Simulation summary

## B1 Sb1, 2D sheet, two monolayers stacked with a 180° twist, antimony above antimony
DFT-LDA results
binding energy per unit area between the two layers: 0.201 J m-2

## YPtAl2 (Cmcm)
r2SCAN meta-GGA results
net spin moment: 0.00 μB/atom

## BaZnO2 (P3121)
r²SCAN+rVV10 results
hydrostatic piezoelectric charge coefficient: 0.0 pC/N
largest shear component of the piezoelectric tensor d_ij: 23.6 pC/N
maximum thickness-shear electromechanical coupling coefficient k²: 13.7 %

## O3 Rb1 Ta1 (Pm-3m, No. 221)
r2SCAN meta-GGA results
ρ_calc: 7.96 g cm⁻³
energy above the lowest-energy combination of other phases: 24 meV atom⁻¹
cohesive energy: 6.28 eV atom⁻¹

## C1 Hf1 N1 Nb1 (I4₁md, No. 109), keeping the TiNbCN lattice
DFT (PBEsol) results
electron-phonon resistivity at 300 K: 15.5 μΩ-cm

## Br1 Cs1 (F-43m, No. 216)
r²SCAN+rVV10 results
net spin moment: 0.00 μB/atom

## Br1 K1 O3 (R3m, No. 160), (0001) biaxial strain, ε = +3.6%
DFT (PBEsol) results
min. optical phonon freq. at Γ (imag. as negative): 81.29 cm-1

## MnSb2Te4 (R-3m)
r2SCAN meta-GGA results
ρ_calc: 6.07 g cm⁻³
energy above the lowest-energy combination of other phases: 10 meV atom⁻¹
cohesive energy: 2.73 eV atom⁻¹

## sudburyite (PdSb) (P63/mmc)
PET-OMAD-S (machine-learned potential) results
remark: without LO-TO splitting
highest Γ-point phonon frequency: 198 cm-1

## As2 Na1 Rh4 Sb1 (P4/mmm, No. 123)
r2SCAN meta-GGA results
ρ_calc: 8.28 g cm⁻³
cohesive energy: 4.43 eV atom⁻¹
electronic DOS g(E_F): 0.23 per eV per atom

## Be4 Na1 P3 (R-3m, No. 166)
DD-r²SCANH results
calculated band gap: 1.62 eV

## wurtzite CdO
DFT (PBEsol) results
C44: 17.86 GPa
VRH Poisson's ratio: 0.425
speed of sound (longitudinal, polycrystalline): 4.360 km/s
shear sound speed (polycrystalline): 1.577 km/s
Debye temperature (elastic): 210.3 K
experiment: CdO (cubic, Fm-3m): Debye temperature = 415 K

## Ca1 Cl2 O4 (C2, No. 5)
DD-r²SCANH results
DD-r2SCANH minimum direct gap minus fundamental gap: 0.15 eV

## hexagonal CsNiF₃ (P6₃/mmc, No. 194)
DFT (HSE06) results
HSE06 starting-point band gap for G0W0: 6.21 eV

## Cu4 Li3 Ni1 O8 (C2/m, No. 12)
r2SCAN meta-GGA results
net spin moment: 0.14 μB/atom

## Al-doped GeO₂ (10^15.5 cm⁻³) grown at 1000 °C with an anion share of 1
HSE (33% exact exchange) with charged-cell correction results
acceptor ionisation energy: 0.692 eV

## 51R-SiC (R3m, No. 160)
r²SCAN+D4 results
ΔE_f: -0.37 eV atom⁻¹
experiment: SiC (phase not stated): formation enthalpy = -65.3 kJ/mol (298 K, marked uncertain)

## Gd1 Os2 Si2 (I4/mmm, No. 139)
r2SCAN meta-GGA results
ρ_calc: 11.69 g cm⁻³
cohesive energy: 6.68 eV atom⁻¹
electronic DOS g(E_F): 0.54 per eV per atom

## Ac1 Li1 Mo3 O8 (P3m1, No. 156)
r²SCAN+U results
net spin moment: 0.00 μB/atom

## Cu3Au-type PdCu₃, +1.6% biaxial strain in (001), no Poisson relaxation
CHGNet 0.3.0 (machine-learned potential) results
min. optical phonon freq. at Γ (imag. as negative): 95.92 cm-1

## Cd1 F1 Mg1 N1 (P3m1, No. 156)
DFT (PBEsol) results
unit cell dimension a: 3.509 Å
c lattice constant: 5.735 Å
ρ_calc: 4.608 g cm⁻³
mean nearest-neighbour distance: 2.046 Å
d_min(F–first shell): 2.030 Å
longest F bond length in the first coordination shell: 2.030 Å

## marcasite-type FeSe2 (Pnnm)
GW (G₀W₀@PBEsol) results
calculated direct band gap: 0.785 eV

## Ba1 I4 Zn1 (I4₁/a, No. 88), temperature: 300
Boltzmann equation in PET-MAD, on a structure that the potential relaxed and DFT didn't results
average lattice thermal conductivity at 300 K from the Boltzmann transport equation with a machine-learned potential: 0.52 W/m-K
lattice thermal conductivity along the most conductive direction at 300 K from the Boltzmann transport equation with a machine-learned potential: 0.60 W/m-K
smallest principal value of the MLIP-based BTE lattice thermal conductivity tensor at 300 K: 0.35 W/m-K
κ_L anisotropy (max/min) at 300 K from the phonon BTE with an ML potential: 1.70
direction-averaged LTC in the isotopically pure limit at 300 K (MLP-based phonon BTE): 0.52 W/m-K
mean relative phonon linewidth at 300 K (BTE, machine-learning potential): 4.0 %

## Rh2 S3 (P2₁/m, No. 11)
r2SCAN meta-GGA results
ΔE_f: -0.56 eV atom⁻¹
experiment: Rh2 S3 (orthorhombic, Pbcn): formation enthalpy = -243 kJ/mol (298 K)

## Ba3CeAcO6 (P3m1)
r2SCAN meta-GGA results
remark: the magnetic order is undecided
largest local moment: 0.86 Bohr magnetons
saturation magnetization: 0.05 T
energy gain of the FM state over the most stable alternative spin configuration: 0.0 meV per magnetic atom

## MgAuIn (R-3m)
r2SCAN meta-GGA results
ρ_calc: 8.27 g cm⁻³
cohesive energy: 2.95 eV atom⁻¹
electronic DOS g(E_F): 0.328 per eV per atom

## As3 B4 N1 (P-43m, No. 215)
DFT (PBEsol) results
volume per atom: 11.4 Å³/atom

## cubic Nb₃Sn
r2SCAN meta-GGA results
ΔE_f: -0.22 eV atom⁻¹
experiment: NbSn0.3333 (alloy, Pm-3n): formation enthalpy = -21.59 kJ/mol, or -0.1678 eV/atom (298 K, Knudsen effusion mass spectrometry at high temperature)

## zinc-blende AlAs (F-43m, No. 216), [111] axis strained uniaxially by -2%
PET-OMat-S (machine-learned potential) results
E(ε) − E(0): 3.608 meV atom⁻¹
uniaxial tensile stress (negative in compression): -2.463 GPa

## ordered Cd₀.₅Hg₀.₅S (P3m1, No. 156)
DFT (PBEsol) results
remark: doubtful
linear thermal expansivity normal to the c-axis at 300 K: 2.526 10⁻⁶/K

## ordered Sn₀.₃₇₅Si₀.₆₂₅ (R3m, No. 160), (0001) biaxial strain, ε_∥ = +1.6%
DFT-LDA results
unit cell dimension a: 4.182 Å
c lattice constant: 40.00 Å

## NC-Si(O)(O)-CH₂-Si-OH dimer configuration at an applied strain of +0.5%
DFT (PBE) results
strain and steric energy: 0.74 eV per dimer
ionization energy: 5.87 eV